Simulation summary

PBEsol+DMFT run on ordered Hf0.75Ti0.25N [Cmmm] finished: Sommerfeld parameter γ = 1.840 mJ/(mol K²)
DFT-r2SCAN run on BaMg9Au3 [C2/m] finished: hull distance = 86 meV per atom, cohesive energy Ec = 2.47 eV per atom, total DOS at the Fermi energy = 0.46 per eV per atom, band value of the electronic specific heat coefficient = 14.2 mJ/(mol K²), mass per unit volume = 5.49 g cm⁻³, formation enthalpy with spin-orbit coupling = -0.345 eV per atom
DFT-r2SCAN run on fluorite-type PtSn2 [Fm-3m] finished: heat capacity at 50 K and constant volume = 35.7 J/(mol K), heat capacity at 100 K and constant volume = 60.0 J/(mol K), heat capacity at 200 K and constant volume = 70.5 J/(mol K), heat capacity at 298 K and constant volume = 72.9 J/(mol K), heat capacity at 600 K and constant volume = 74.4 J/(mol K), heat capacity at 1000 K and constant volume = 74.7 J/(mol K)
DFT-r2SCAN run on Nb2O3 [C2/c] finished: S_vib(50 K) = 2.5 J/(mol K), S_vib(100 K) = 14.0 J/(mol K), S_vib(200 K) = 48.5 J/(mol K), S_vib(298 K) = 82.0 J/(mol K), S_vib(600 K) = 157.0 J/(mol K), S_vib(1000 K) = 217.5 J/(mol K)
DFT-r2SCAN run on Pd8Zn2Si [Immm] finished: hull distance = 64 meV per atom, cohesive energy Ec = 4.10 eV per atom, total DOS at the Fermi energy = 0.31 per eV per atom, band value of the electronic specific heat coefficient = 7.9 mJ/(mol K²), mass per unit volume = 10.32 g cm⁻³
DFT-r2SCAN run on EuMgRh [P-62m] finished: hull distance = 13 meV per atom, cohesive energy Ec = 3.55 eV per atom, total DOS at the Fermi energy = 1.09 per eV per atom, band value of the electronic specific heat coefficient = 7.71 mJ/(mol K²), mass per unit volume = 7.11 g cm⁻³
DFT-r2SCAN run on MgPt [P4/mmm] finished: hull distance = 23 meV per atom, cohesive energy Ec = 4.58 eV per atom, total DOS at the Fermi energy = 0.28 per eV per atom, band value of the electronic specific heat coefficient = 1.34 mJ/(mol K²), mass per unit volume = 11.78 g cm⁻³, formation enthalpy with spin-orbit coupling = -0.847 eV per atom [lab value: MgPt (P213): formation enthalpy = -0.816 eV per atom (at 298 K, by solution calorimetry)]
r²SCAN+U run on Ag2MnTeO6 [R3] finished: S_vib(50 K) = 29 J/(mol K), S_vib(100 K) = 75 J/(mol K), S_vib(200 K) = 159 J/(mol K), S_vib(298 K) = 228 J/(mol K), S_vib(600 K) = 378 J/(mol K), S_vib(1000 K) = 500 J/(mol K)
DFT-r2SCAN run on CoNi [P-3m1] finished: hull distance = 22 meV per atom, cohesive energy Ec = 4.69 eV per atom, total DOS at the Fermi energy = 0.72 per eV per atom, band value of the electronic specific heat coefficient = 3.38 mJ/(mol K²), mass per unit volume = 9.21 g cm⁻³
DFT-PBEsol run on MgCaO2 [Pmmn] finished: lowest optical phonon frequency at Γ (imaginary shown as negative) = 114.9 1/cm, linear CTE α_avg (300 K) = 12.79 ppm/K, mode-averaged Grüneisen parameter at T = 300 K = 1.748, CP(T = 300 K) = 82.32 J/(mol K), S_298.15 = 72.44 J/(mol K)
PBEsol+DMFT run on VN2F4 [P-1] finished: Sommerfeld parameter γ = 20.272 mJ/(mol K²)
r²SCAN+rVV10 run on Nb0.47Bi0.24La0.15Zn0.14Ox glass (remark: a learned potential made the glass) finished: vibrational entropy at 300 K = 2.80 k_B per atom, ZPVE = 62.3 meV per atom
DFT-r2SCAN run on Ti10CuSn6 [P-31m] finished: hull distance = 17 meV per atom, cohesive energy Ec = 4.51 eV per atom, total DOS at the Fermi energy = 0.69 per eV per atom, band value of the electronic specific heat coefficient = 27.5 mJ/(mol K²), mass per unit volume = 6.60 g cm⁻³, formation enthalpy with spin-orbit coupling = -0.371 eV per atom
DFT-r2SCAN run on NbNi2Pt6 [C2/m] finished: hull distance = 46 meV per atom, cohesive energy Ec = 5.89 eV per atom, total DOS at the Fermi energy = 0.68 per eV per atom, band value of the electronic specific heat coefficient = 14.40 mJ/(mol K²), mass per unit volume = 17.51 g cm⁻³, formation enthalpy with spin-orbit coupling = -0.336 eV per atom
DFT-r2SCAN run on Y3Ag4Zn4 [Immm] finished: hull distance = 64 meV per atom, cohesive energy Ec = 3.00 eV per atom, total DOS at the Fermi energy = 0.61 per eV per atom, band value of the electronic specific heat coefficient = 15.9 mJ/(mol K²), mass per unit volume = 7.18 g cm⁻³
PBEsol+DMFT run on PdSb2 [Fm-3m] finished: Sommerfeld parameter γ = 2.274 mJ/(mol K²)
DFT-r2SCAN run on glassy Ta0.48Ti0.31Ni0.21 (remark: a learned potential made the glass) finished: vibrational entropy at 300 K = 4.37 k_B per atom, ZPVE = 28.6 meV per atom
DFT-r2SCAN run on TiAu6In2 [C2/m] finished: hull distance = 74 meV per atom, cohesive energy Ec = 3.56 eV per atom, total DOS at the Fermi energy = 0.40 per eV per atom, band value of the electronic specific heat coefficient = 8.46 mJ/(mol K²), mass per unit volume = 14.59 g cm⁻³, formation enthalpy with spin-orbit coupling = -0.232 eV per atom
DFT-r2SCAN run on Ca3Mn4Ge4 [I-43m] finished: hull distance = 118 meV per atom, cohesive energy Ec = 3.61 eV per atom, total DOS at the Fermi energy = 0.13 per eV per atom, band value of the electronic specific heat coefficient = 3.3 mJ/(mol K²), mass per unit volume = 4.55 g cm⁻³
DFT-r2SCAN run on Sc3Mg12Zr [P4/mmm] finished: hull distance = 16 meV per atom, cohesive energy Ec = 2.41 eV per atom, total DOS at the Fermi energy = 0.63 per eV per atom, band value of the electronic specific heat coefficient = 23.7 mJ/(mol K²), mass per unit volume = 2.38 g cm⁻³
DFT-r2SCAN run on Zr2Ti5NbCo2 [P4/mbm] finished: hull distance = 72 meV per atom, cohesive energy Ec = 5.16 eV per atom, total DOS at the Fermi energy = 1.11 per eV per atom, band value of the electronic specific heat coefficient = 26.3 mJ/(mol K²), mass per unit volume = 6.17 g cm⁻³
DFT-r2SCAN run on Ti3Mo [Immm] finished: hull distance = 18 meV per atom, cohesive energy Ec = 4.97 eV per atom, total DOS at the Fermi energy = 1.21 per eV per atom, band value of the electronic specific heat coefficient = 11.40 mJ/(mol K²), mass per unit volume = 5.98 g cm⁻³ [lab value: Ti0.75Mo0.25 (alloy, β (bcc), Im-3m): Sommerfeld coefficient = 7 mJ/(mol K²)]
PBEsol+DMFT run on CrB-type NbB finished: Sommerfeld parameter γ = 1.302 mJ/(mol K²) [lab value: Sommerfeld coefficient = 1.55 mJ/(mol K²)]
DFT-r2SCAN run on La4CuZn [P4/mmm] finished: hull distance = 21 meV per atom, cohesive energy Ec = 3.67 eV per atom, total DOS at the Fermi energy = 0.90 per eV per atom, band value of the electronic specific heat coefficient = 12.72 mJ/(mol K²), mass per unit volume = 6.41 g cm⁻³
DFT-r2SCAN run on Y2Re3Si5 [P4/mnc] finished: hull distance = 0.0 meV per atom, cohesive energy Ec = 6.05 eV per atom, total DOS at the Fermi energy = 0.35 per eV per atom, band value of the electronic specific heat coefficient = 8.2 mJ/(mol K²), mass per unit volume = 8.80 g cm⁻³, formation enthalpy with spin-orbit coupling = -0.609 eV per atom
DFT-r2SCAN run on YCu3(OH)6Cl3 [P-3m1] finished: heat capacity at 50 K and constant volume = 72 J/(mol K), heat capacity at 100 K and constant volume = 146 J/(mol K), heat capacity at 200 K and constant volume = 247 J/(mol K), heat capacity at 298 K and constant volume = 306 J/(mol K), heat capacity at 600 K and constant volume = 384 J/(mol K), heat capacity at 1000 K and constant volume = 416 J/(mol K)
DFT-r2SCAN run on Ca2Pd2Au [C2/c] finished: hull distance = 12 meV per atom, cohesive energy Ec = 3.92 eV per atom, total DOS at the Fermi energy = 0.26 per eV per atom, band value of the electronic specific heat coefficient = 3.10 mJ/(mol K²), mass per unit volume = 7.65 g cm⁻³, formation enthalpy with spin-orbit coupling = -0.758 eV per atom
DFT-r2SCAN run on A15 Nb3Pb finished: hull distance = 34 meV per atom, cohesive energy Ec = 5.50 eV per atom, total DOS at the Fermi energy = 1.49 per eV per atom, band value of the electronic specific heat coefficient = 14.04 mJ/(mol K²), mass per unit volume = 10.53 g cm⁻³, formation enthalpy with spin-orbit coupling = 0.024 eV per atom [lab value: formation enthalpy = -41.6 kJ/mol, or -0.1078 eV/atom (high-temperature direct synthesis calorimetry)]
DFT-r2SCAN run on Ni2Pt9Ag [P4/mmm] finished: hull distance = 33 meV per atom, cohesive energy Ec = 5.33 eV per atom, total DOS at the Fermi energy = 1.15 per eV per atom, band value of the electronic specific heat coefficient = 32.6 mJ/(mol K²), mass per unit volume = 18.61 g cm⁻³, formation enthalpy with spin-orbit coupling = -0.040 eV per atom
DFT-r2SCAN run on CaAg3Rh4O12 [Im-3] finished: hull distance = 24 meV per atom, cohesive energy Ec = 4.27 eV per atom, total DOS at the Fermi energy = 0.29 per eV per atom, band value of the electronic specific heat coefficient = 13.6 mJ/(mol K²), mass per unit volume = 7.40 g cm⁻³
r²SCAN, harmonic run on CsLa2Ir2Si7 [Cmcm] finished: upper-to-lower edge frequency ratio of the lowest phonon band gap (r2SCAN, 1 if no gap) = 1, E_ZPE (r2SCAN) = 36.9 meV per atom, lattice vibrational entropy (r2SCAN, T = 298 K) = 373 J/(mol K)
DFT-r2SCAN run on ZrMoMn [Imma] finished: hull distance = 41 meV per atom, cohesive energy Ec = 4.96 eV per atom, total DOS at the Fermi energy = 0.69 per eV per atom, band value of the electronic specific heat coefficient = 4.89 mJ/(mol K²), mass per unit volume = 7.91 g cm⁻³